DFT results

crystal, symmetry, case, functional, volume per atom [A^3/atom], experiment
rock-salt ZnO, Fm-3m, -, DFT (PBEsol), 9.7, ZnO (P63mc): volume = 11.80 Å³/atom (diffraction)
rhombohedral NaN3, #166, at 2.5 GPa, DFT (LDA), 12.4, -
hexagonal IrMoB, #189, -, DFT (PBE), 12.1, -
half-Heusler CoTiSb, -, -, optB88-vdW, 17.2, -
orthorhombic BeLiPO4, #24, -, DFT (r2SCAN), 8.8, -
hexagonal close-packed Sn, -, -, DFT (PBE), 27.5, "Sn (I41/amd): volume = 27.06 Å³/atom (298 K, diffraction)"
bromargyrite (AgBr), -, -, optB88-vdW, 25.0, volume = 24.07 Å³/atom (diffraction)
Rb4IF3, Pm-3m, -, PET-OMAD-S (machine-learned potential), 32.4, -
rhombohedral BiPd, #160, -, DFT (r2SCAN), 23.7, BiPd (P63/mmc): volume = 22.04 Å³/atom (diffraction)
B2 RuZr, -, -, DFT (PBE), 17.5, volume = 17.16 Å³/atom (diffraction)
orthorhombic Nb3O4N2Br, #25, -, r²SCAN+rVV10, 15.6, -
orthorhombic MgP2H4, #33, -, DFT (PBEsol), 19.6, -
rhombohedral Na2TiB2O6, #148, -, DFT (r2SCAN), 10.2, -
monoclinic Ti2MgCa4N6, #12, -, DFT (r2SCAN), 15.2, -
LiLaS2, P2/m, no spin, r²SCAN+rVV10, 25.1, -
orthorhombic SnMgLi2Se4, #31, -, r²SCAN+rVV10, 25.4, -
alpha-HfNBr, -, -, HSE06+D3, 20.4, volume = 21.12 Å³/atom (diffraction)
monoclinic (NH4)2B4O7·H2O, #5, -, DFT (r2SCAN), 9.4, -
orthorhombic Fe2SiSe4, #62, -, r²SCAN+rVV10, 20.9, -
tetragonal Ru2NbTi, #123, -, DFT (PBE), 15.3, -
rhombohedral Ta2HfUC4, #166, -, DFT (PBE), 12.3, -
tetragonal ZnKSb2, #129, -, DFT (PBE), 31.7, -
trigonal Ir3OsB, #156, -, DFT (r2SCAN), 12.7, -
InBPSb, P3m1, -, PET-OMAD-S (machine-learned potential), 21.4, -